DFT results

When MgSb2Se4 [C2/m] is calculated with a learned potential, harmonic, on a structure that the potential relaxed and DFT didn't, the ω_upper/ω_lower of the lowest phonon gap (MLIP, 1 if none) is 1, the MLIP zero-point energy E_ZPE is 25.5 meV atom⁻¹ and the S_vib (298 K, MLIP) is 275.1 J/(mol K).

When zinc-blende ZnSe [F4̄3m] is calculated with PBEsol, the orientation-averaged linear thermal expansion coefficient αL(300 K) is 7.078 10⁻⁶/K, the Grüneisen parameter at 300 K is 0.793, the heat capacity at constant pressure (300 K) is 47.52 J/(mol K) and the third-law entropy at 298.15 K is 72.50 J/(mol K). In experiments on it, the linear thermal expansion coefficient is 7.2 10⁻⁶/K (300 K), the Grüneisen parameter is 0 (zincblende, low-temperature limit, from thermal expansion), the heat capacity is 49 J/(mol K) (sphalerite) and the standard entropy is 68.1 J/(mol K) (α, 298.15 K, Knudsen effusion).

When ordered LaAs₀.₂₅P₀.₇₅ [Pm3̄m] is calculated with PBEsol, the orientation-averaged linear thermal expansion coefficient αL(300 K) is 9.244 10⁻⁶/K, the Grüneisen parameter at 300 K is 1.462, the heat capacity at constant pressure (300 K) is 47.92 J/(mol K) and the third-law entropy at 298.15 K is 69.16 J/(mol K).

When Ga₄N₃Sb [P4̄3m] is calculated with PBEsol, the orientation-averaged linear thermal expansion coefficient αL(300 K) is 6.831 10⁻⁶/K, the Grüneisen parameter at 300 K is 1.019, the heat capacity at constant pressure (300 K) is 172.56 J/(mol K) and the third-law entropy at 298.15 K is 207.36 J/(mol K).

When Sr2Ge [Pnma] is calculated with PBEsol, the frequency of the lowest Γ-point optical mode (negative values denote imaginary frequencies) is 51.59 cm^-1, the orientation-averaged linear thermal expansion coefficient αL(300 K) is 17.75 10⁻⁶/K, the Grüneisen parameter at 300 K is 1.243, the heat capacity at constant pressure (300 K) is 74.67 J/(mol K) and the third-law entropy at 298.15 K is 134.67 J/(mol K).

We ran PBEsol on ordered Rb₀.₇₅K₀.₂₅Cl [Pm3̄m] and found that its average ε∞ is 2.389, its orientation-averaged linear thermal expansion coefficient αL(300 K) is 38.50 10⁻⁶/K, its Grüneisen parameter at 300 K is 1.652, its heat capacity at constant pressure (300 K) is 51.72 J/(mol K), its third-law entropy at 298.15 K is 92.86 J/(mol K) and its zero-frequency electronic refractive index (directional average) is 1.546.

We ran PBEsol on L12 Co₃Ta [Pm3̄m] and found that its frequency of the lowest Γ-point optical mode (negative values denote imaginary frequencies) is 172.1 cm^-1, its orientation-averaged linear thermal expansion coefficient αL(300 K) is 7.880 10⁻⁶/K, its Grüneisen parameter at 300 K is 1.904, its heat capacity at constant pressure (300 K) is 95.80 J/(mol K) and its third-law entropy at 298.15 K is 113.00 J/(mol K).

We ran PET-OMAD-S (machine-learned potential) on RuTi [R3̄m] and found that its orientation-averaged linear thermal expansion coefficient αL(300 K) is 7.693 10⁻⁶/K, its Grüneisen parameter at 300 K is 1.772, its heat capacity at constant pressure (300 K) is 46.16 J/(mol K) and its third-law entropy at 298.15 K is 53.66 J/(mol K).

We ran PBEsol, harmonic on N₃NaZr₂ [Immm] and found that its PBEsol first phonon gap edge ratio (upper/lower, 1 if gapless) is 1, its PBEsol zero-point energy is 64.2 meV atom⁻¹ and its vibrational contribution to the entropy at T = 298 K from DFT-PBEsol is 112.2 J/(mol K).

We ran a learned potential, harmonic, on a structure that the potential relaxed and DFT didn't on B₆KNa₅O₁₂ [C2] (element: Na) and found that its ω_upper/ω_lower of the lowest phonon gap (MLIP, 1 if none) is 1.23, its MLIP zero-point energy E_ZPE is 98.1 meV atom⁻¹, its S_vib (298 K, MLIP) is 451 J/(mol K) and its Na phonon band center (MLIP) is 165 cm^-1.

We ran PET-OMAD-S (machine-learned potential) on ordered In₀.₅Al₀.₅N [R3̄m] and found that its frequency of the lowest Γ-point optical mode (negative values denote imaginary frequencies) is 189.9 cm^-1, its orientation-averaged linear thermal expansion coefficient αL(300 K) is 12.17 10⁻⁶/K, its linear thermal expansion coefficient perpendicular to the c axis at 300 K is 11.35 10⁻⁶/K, its CTE ∥ c at 300 K is 13.80 10⁻⁶/K, its Grüneisen parameter at 300 K is 2.334 and its heat capacity at constant pressure (300 K) is 39.62 J/(mol K).

We ran PET-OMAD-S (machine-learned potential) on WNbSi4 [P4/mmm] and found that its third-law entropy at 298.15 K is 135.72 J/(mol K).

When Zr5Si3C [P63/mcm] is calculated with PBEsol, quasi-harmonic to first order, at constant pressure, with the electrons' part, if any, the isobaric heat capacity Cp at 300 K (PBEsol) is 201.6 J/(mol K).

When RhO(OH) (rhodium oxyhydroxide) [Pmn2₁] is calculated with PET-MAD, harmonic (on a structure that the potential relaxed and DFT didn't), the ω_upper/ω_lower of the lowest phonon gap (MLIP, 1 if none) is 1.03, the MLIP zero-point energy E_ZPE is 120.8 meV atom⁻¹, the S_vib (298 K, MLIP) is 45.6 J/(mol K) and the constant-volume heat capacity CV at 298 K (MLIP, harmonic approximation) is 55.2 J/(mol K).

When stishovite (silica) (SiO2) (at 16 GPa) is calculated with PBEsol, the frequency of the lowest Γ-point optical mode (negative values denote imaginary frequencies) is 196.4 cm^-1, the orientation-averaged linear thermal expansion coefficient αL(300 K) is 2.819 10⁻⁶/K, the linear thermal expansion coefficient perpendicular to the c axis at 300 K is 3.210 10⁻⁶/K, the CTE ∥ c at 300 K is 2.035 10⁻⁶/K, the Grüneisen parameter at 300 K is 1.045 and the heat capacity at constant pressure (300 K) is 39.99 J/(mol K). Experiment gives SiO2 (P42/mnm) at ambient pressure a heat capacity of 42.99 J/(mol K) (298.15 K, evaluated compilation). Experiment gives SiO2 (stishovite, P42/mnm) at ambient pressure a linear thermal expansion coefficient of 7.8 10⁻⁶/K (along a, 300 K), a linear thermal expansion coefficient of 4.1 10⁻⁶/K (along c, 298 to 673 K) and a Grüneisen parameter of 1.57 (polycrystal, 298 K, ultrasonic pulse).

When CaSiO₃ (calcium metasilicate) [R3̄c] is calculated with PBEsol, the frequency of the lowest Γ-point optical mode (negative values denote imaginary frequencies) is 120.7 cm^-1, the orientation-averaged linear thermal expansion coefficient αL(300 K) is 6.329 10⁻⁶/K, the Grüneisen parameter at 300 K is 0.609, the heat capacity at constant pressure (300 K) is 91.20 J/(mol K) and the third-law entropy at 298.15 K is 99.70 J/(mol K). Measurements on CaSiO3 (phase not stated) find a standard entropy of 81.92 J/(mol K) (single crystal, 298 K). Measurements on CaSiO3 (wollastonite (β, triclinic), P-1) find a linear thermal expansion coefficient of 6.5 10⁻⁶/K. Measurements on CaSiO3 (wollastonite, P-1) find a heat capacity of 85.4 J/(mol K) (presumably 298 K).

When B₆Co₆Ni₆Pu [R3̄m] is calculated with PBEsol, quasi-harmonic to first order, at constant pressure, with the electrons' part, if any, the isobaric heat capacity Cp at 300 K (PBEsol) is 405 J/(mol K).

We ran a learned potential, harmonic, on a structure that the potential relaxed and DFT didn't on Na2NiCl6 [P21/c] (element: Na) and found that its ω_upper/ω_lower of the lowest phonon gap (MLIP, 1 if none) is 1.18, its MLIP zero-point energy E_ZPE is 33.5 meV atom⁻¹, its S_vib (298 K, MLIP) is 304.2 J/(mol K), its Na phonon band center (MLIP) is 126 cm^-1 and its rms displacement of Na along one axis at 298 K from a machine-learned potential is 0.189 Å.

When half-Heusler TiPtGe [F-43m] is calculated with PBEsol, the frequency of the lowest Γ-point optical mode (negative values denote imaginary frequencies) is 198.3 cm^-1, the orientation-averaged linear thermal expansion coefficient αL(300 K) is 6.968 10⁻⁶/K, the Grüneisen parameter at 300 K is 1.586, the heat capacity at constant pressure (300 K) is 69.93 J/(mol K) and the third-law entropy at 298.15 K is 91.05 J/(mol K).

We ran r²SCAN, harmonic on AgMgPd₂ [P4/mmm] and found that its r2SCAN ratio of the top to the bottom of the first phonon gap (1 if gapless) is 1.37, its zero-point energy (ZPE) calculated with r2SCAN is 28.4 meV atom⁻¹ and its r2SCAN vibrational entropy at 298 K is 146.8 J/(mol K).

We ran PBEsol on K2HgO2 [I4/mmm] and found that its third-law entropy at 298.15 K is 172.95 J/(mol K).

When nickeline (nickel arsenide) (NiAs) [P6₃/mmc] is calculated with PET-OMAD-S (machine-learned potential), the frequency of the lowest Γ-point optical mode (negative values denote imaginary frequencies) is 130.8 cm^-1, the orientation-averaged linear thermal expansion coefficient αL(300 K) is 13.02 10⁻⁶/K, the linear thermal expansion coefficient perpendicular to the c axis at 300 K is 10.14 10⁻⁶/K, the CTE ∥ c at 300 K is 18.79 10⁻⁶/K, the Grüneisen parameter at 300 K is 1.997 and the heat capacity at constant pressure (300 K) is 48.20 J/(mol K).

We ran PBEsol on BaAuSb [P63/mmc] and found that its third-law entropy at 298.15 K is 148.47 J/(mol K).

We ran r²SCAN, harmonic on PbCl2 [Fm-3m] and found that its r2SCAN ratio of the top to the bottom of the first phonon gap (1 if gapless) is 1, its zero-point energy (ZPE) calculated with r2SCAN is 19.5 meV atom⁻¹ and its r2SCAN vibrational entropy at 298 K is 139.8 J/(mol K). Experiment gives PbCl2 (Pnma) a standard entropy of 136 J/(mol K) (298.15 K).